formula & space group & system & experiment & theory & volume per atom [A^3/atom] \\
\hline
hexagonal Br₂HPa & P6₃/mmc & - & - & r2SCAN+rVV10 & 23 \\
cubic AgAuIn & F4̄3m & - & - & rSCAN & 22 \\
hexagonal C₂Mn₂SiTi & P6₃/mmc & - & - & r2SCAN & 10 \\
trigonal O₆PdRhSr & P312 & - & - & PET-OMat-S (machine-learned potential) & 14 \\
YAgSe2 & P212121 & - & - & HSE06 & 25 \\
TbCuSb2 & P4/nmm & - & volume 22.33 Å³/atom (diffraction) & r2SCAN & 23 \\
Y3RuIn3Ge2 & P-62m & - & - & r2SCAN & 22 \\
tetragonal CoGa₅Y & P4/mmm & +0.75% biaxial strain in the (001) plane & - & r2SCAN & 17 \\
tetragonal Fe₄Ni₅ & P4/mmm & - & - & r2SCAN & 11 \\
orthorhombic Rh₅RuZr₆ & Cmmm & - & - & r2SCAN & 18 \\
(Co₀.₂₅Rh₀.₇₅)₂MnSn & Fm3̄m & randomly mixed alloy & - & r2SCAN & 15 \\
orthorhombic CrS₃Th & Pnma & - & - & r2SCAN & 21 \\
orthorhombic InNbO₄ & Cmmm & - & InNbO4 (P2/c): volume 11.96 Å³/atom (diffraction) & r2SCAN & 12 \\
monoclinic BiPd₄Pt & C2/m & - & - & r2SCAN & 16 \\
triclinic CaMoO₆Se & P1̄ & - & - & r2SCAN & 13 \\
rhombohedral Pt₈Te₇ & R3m & - & - & r2SCAN+rVV10 & 24 \\
tetragonal Cu₂NbTi₃ & P4/mmm & - & - & OFR2 & 15 \\
orthorhombic C₃NNb₄ & Fmm2 & - & - & r2SCAN & 11 \\
MgCd2WO6 & R3 & at 7.5 GPa & - & MACE-MPA-0+D3(BJ) (machine-learned potential) & 11 \\
orthorhombic CuNSc₂ & Cmcm & - & - & r2SCAN & 14 \\
TiCu4 & Pnma & - & - & r2SCAN & 12 \\
orthorhombic BaCuLaSe₃ & Pnma & - & - & r2SCAN+rVV10 & 26 \\
Hf3ZrN4Se2 & Cm & - & - & HSE06 & 15 \\
tetragonal Al₅NbRh₄ & P4/mmm & - & - & PBEsol & 14 \\
wurtzite CSn & - & - & - & PET-MAD-S 1.6 (machine-learned potential) & 16 \\
3R-CuO₂Sc & - & - & volume 12.75 Å³/atom (diffraction) & r2SCAN & 13 \\
CsAlSe2 & C2/c & - & - & r2SCAN+rVV10 & 33 \\
trigonal Be₂CdTe₆Zn₃ & P3m1 & - & - & PBEsol & 27 \\
triclinic C₁₅H₁₃Cl₂NOS & P1̄ & - & - & r2SCAN+rVV10 & 10 \\
CaWF6 & P312 & - & - & PBEsol & 15 \\
alpha-Al₂O₄Sr & - & - & volume 13.71 Å³/atom (diffraction) & PBE & 14 \\
Ti5VAl2C4 & P-3m1 & - & - & MACE-MPA-0 (machine-learned potential) & 12 \\